We ran DFT-HSE06 on atacamite-type Cd2(OH)3Cl and found that its high-frequency dielectric constant is 2.78, its n is 1.67, its birefringence is 0.014, its optical reflectivity at photon energies below Eg is 0.063 and its electronic dipole polarizability is 11.2 Å³ per formula unit.
We ran DFT-r2SCAN on Nb2Co2AlSb (I-42d, #122) and found that its high-frequency dielectric constant is 22.2, its ionic dielectric constant is 12.2, its n is 4.71, its birefringence is 0.007, its optical reflectivity at photon energies below Eg is 0.422 and its electronic dipole polarizability is 20.7 Å³ per formula unit.
When 3R-LaCuO2 is calculated with DFT-r2SCAN, the high-frequency dielectric constant is 4.57, the ionic dielectric constant is 7.70, the n is 2.14, the birefringence is 0.138, the optical reflectivity at photon energies below Eg is 0.131 and the electronic dipole polarizability is 9.39 Å³ per formula unit.
When soluble anhydrite (calcium sulfate) (P6_422, #181) is calculated with DFT-HSE06, the high-frequency dielectric constant is 2.28, the n is 1.51, the birefringence is 0.061, the optical reflectivity at photon energies below Eg is 0.041 and the electronic dipole polarizability is 6.31 Å³ per formula unit. Measurements on CaSO4 (P6422) find a refractive index of 1.505 (soluble anhydrite). Measurements on CaSO4 (anhydrite, Cmcm) find an electronic permittivity of 2.5 (polycrystal, optical frequencies) and a size of the birefringence of 0.044 (at 589 nm, gamma minus alpha).
We ran r2SCAN and r2SCAN+rVV10 on silicon phosphide (SiP) (R-3m, #166) and found that its high-frequency dielectric constant is 8.92, its ionic dielectric constant is 0.67, its n is 2.99, its birefringence is 0.504, its optical reflectivity at photon energies below Eg is 0.248 and its electronic dipole polarizability is 7.09 Å³ per formula unit.
We ran r2SCAN and r2SCAN+rVV10 on GeO2N (Pm, #6) and found that its high-frequency dielectric constant is 2.58, its ionic dielectric constant is 2.21, its n is 1.61, its birefringence is 0.147, its optical reflectivity at photon energies below Eg is 0.054 and its electronic dipole polarizability is 4.67 Å³ per formula unit.
When zinc rhodium oxide (ZnRh2O4) (Fd-3m, #227) is calculated with DFT-HSE06, the high-frequency dielectric constant is 5.68, the n is 2.38, the birefringence is 0.000, the optical reflectivity at photon energies below Eg is 0.167 and the electronic dipole polarizability is 11.2 Å³ per formula unit.
We ran DFT-HSE06 on V2SiO4 (Fd-3m, #227) and found that its high-frequency dielectric constant is 4.35, its n is 2.09, its birefringence is 0.000, its optical reflectivity at photon energies below Eg is 0.124 and its electronic dipole polarizability is 8.81 Å³ per formula unit.
We ran DFT-r2SCAN on MgAl4S7 (Pmn2_1, #31) and found that its high-frequency dielectric constant is 4.09, its ionic dielectric constant is 3.79, its n is 2.02, its birefringence is 0.066, its optical reflectivity at photon energies below Eg is 0.114 and its electronic dipole polarizability is 34.6 Å³ per formula unit.
We ran DFT-HSE06 on SrCa2Bi2 (P-3m1) and found that its high-frequency dielectric constant is 8.05, its n is 2.84, its birefringence is 0.141, its optical reflectivity at photon energies below Eg is 0.229 and its electronic dipole polarizability is 31.5 Å³ per formula unit.
When YBiO4 (P2_1/c, #14) is calculated with DFT-HSE06, the high-frequency dielectric constant is 4.85, the n is 2.20, the birefringence is 0.109, the optical reflectivity at photon energies below Eg is 0.141 and the electronic dipole polarizability is 10.8 Å³ per formula unit.
When Sr3SnS4 (Pmm2, #25) is calculated with DFT-HSE06, the high-frequency dielectric constant is 6.31, the n is 2.51, the birefringence is 0.321, the optical reflectivity at photon energies below Eg is 0.185 and the electronic dipole polarizability is 32.6 Å³ per formula unit.
We ran DFT-HSE06 on Cs2In2(Te4O10)(TeO3)2 (P-1) and found that its high-frequency dielectric constant is 3.37, its n is 1.84, its birefringence is 0.182, its optical reflectivity at photon energies below Eg is 0.087 and its electronic dipole polarizability is 50.5 Å³ per formula unit.
When LiTaSiO5 (C2/c) is calculated with DFT-HSE06, the high-frequency dielectric constant is 3.31, the n is 1.82, the birefringence is 0.122, the optical reflectivity at photon energies below Eg is 0.084 and the electronic dipole polarizability is 9.92 Å³ per formula unit.
We ran r2SCAN and r2SCAN+rVV10 on In2TeS5 (P1, #1) and found that its high-frequency dielectric constant is 6.27, its ionic dielectric constant is 10.4, its n is 2.50, its birefringence is 0.509, its optical reflectivity at photon energies below Eg is 0.184 and its electronic dipole polarizability is 33.6 Å³ per formula unit.
We ran DFT-HSE06 on double perovskite Sr2TbRuO6 and found that its high-frequency dielectric constant is 4.82, its n is 2.19, its birefringence is 0.017, its optical reflectivity at photon energies below Eg is 0.140 and its electronic dipole polarizability is 18.4 Å³ per formula unit.
When BGSe (BaGa4Se7) (Pc, #7) is calculated with r2SCAN and r2SCAN+rVV10, the high-frequency dielectric constant is 6.36, the ionic dielectric constant is 6.94, the n is 2.52, the birefringence is 0.080, the optical reflectivity at photon energies below Eg is 0.187 and the electronic dipole polarizability is 48.1 Å³ per formula unit. As measured, it has a refractive index of 2.5244 (at 1970 nm, greatest principal value, 298 K, prism).
We ran DFT-r2SCAN on LaInF6 (Fm-3m, #225) (remark: has imaginary modes) and found that its high-frequency dielectric constant is 1.96, its ionic dielectric constant is 4.06, its n is 1.40, its birefringence is 0.000, its optical reflectivity at photon energies below Eg is 0.028 and its electronic dipole polarizability is 9.90 Å³ per formula unit.
We ran DFT-HSE06 on LiMnAs (P4/nmm, #129) and found that its high-frequency dielectric constant is 7.81, its n is 2.79, its birefringence is 0.228, its optical reflectivity at photon energies below Eg is 0.224 and its electronic dipole polarizability is 9.03 Å³ per formula unit.
We ran r2SCAN+U and HSE06 on MnGe2F6 (P2_1/c, #14) and found that its high-frequency dielectric constant is 2.46, its ionic dielectric constant is 3.60, its n is 1.57, its birefringence is 0.104, its optical reflectivity at photon energies below Eg is 0.049 and its electronic dipole polarizability is 11.6 Å³ per formula unit.
We ran DFT-HSE06 on SrZnB2O5 (C2) and found that its high-frequency dielectric constant is 2.78, its n is 1.67, its birefringence is 0.110, its optical reflectivity at photon energies below Eg is 0.062 and its electronic dipole polarizability is 9.45 Å³ per formula unit.
We ran DFT-r2SCAN on Ca2MgTeO6 (P2_1/c, #14) and found that its high-frequency dielectric constant is 3.45, its ionic dielectric constant is 9.26, its n is 1.86, its birefringence is 0.015, its optical reflectivity at photon energies below Eg is 0.090 and its electronic dipole polarizability is 12.5 Å³ per formula unit.
We ran r2SCANh on 27R-silicon carbide and found that its high-frequency dielectric constant is 6.38, its lowest optical phonon frequency ω_opt(Γ) is 104 cm⁻¹ and its highest Γ-point phonon frequency including LO–TO splitting is 995 cm⁻¹. In experiments on SiC (phase not stated), the electronic permittivity is 6.7 (table mostly at 300 K).
We ran DFT-HSE06 on BiInSe2 (R3m, #160) and found that its high-frequency dielectric constant is 18.0, its n is 4.24, its birefringence is 0.192, its optical reflectivity at photon energies below Eg is 0.382 and its electronic dipole polarizability is 23.7 Å³ per formula unit.
We ran HSE06, on the structure from r2SCAN+U on Sr2CoGe2O7 (P-421m) and found that its high-frequency dielectric constant is 2.98.
When BeZnSi2P4 (I-4, #82) is calculated with DFT-r2SCAN, the high-frequency dielectric constant is 9.13, the ionic dielectric constant is 1.44, the n is 3.02, the birefringence is 0.030, the optical reflectivity at photon energies below Eg is 0.253 and the electronic dipole polarizability is 24.8 Å³ per formula unit.
When FeNbF6 (P-1, #2) is calculated with DFT-HSE06, the high-frequency dielectric constant is 2.39, the n is 1.55, the birefringence is 0.037, the optical reflectivity at photon energies below Eg is 0.046 and the electronic dipole polarizability is 8.63 Å³ per formula unit.
When Ca2GeP2 (Cmc2_1, #36) is calculated with DFT-r2SCAN, the high-frequency dielectric constant is 11.1, the ionic dielectric constant is 8.81, the n is 3.34, the birefringence is 0.265, the optical reflectivity at photon energies below Eg is 0.291 and the electronic dipole polarizability is 20.7 Å³ per formula unit.
When La3AuSiSe7 (P63) is calculated with DFT-HSE06, the high-frequency dielectric constant is 7.51, the n is 2.74, the birefringence is 0.067, the optical reflectivity at photon energies below Eg is 0.217 and the electronic dipole polarizability is 50.3 Å³ per formula unit.
We ran DFT-HSE06 on Cr3(P2O7)2 (P-1) and found that its high-frequency dielectric constant is 3.10, its n is 1.76, its birefringence is 0.037, its optical reflectivity at photon energies below Eg is 0.076 and its electronic dipole polarizability is 23.3 Å³ per formula unit.
We ran DFT-r2SCAN on potassium pentavanadate (K3V5O14) (P31m, #157) and found that its high-frequency dielectric constant is 4.10, its ionic dielectric constant is 13.6, its n is 2.02, its birefringence is 0.504, its optical reflectivity at photon energies below Eg is 0.115 and its electronic dipole polarizability is 39.7 Å³ per formula unit.
We ran DFT-r2SCAN on FeAsP (Pmn2_1, #31) and found that its high-frequency dielectric constant is 20.3, its ionic dielectric constant is 12.8, its n is 4.51, its birefringence is 0.395, its optical reflectivity at photon energies below Eg is 0.406 and its electronic dipole polarizability is 8.54 Å³ per formula unit.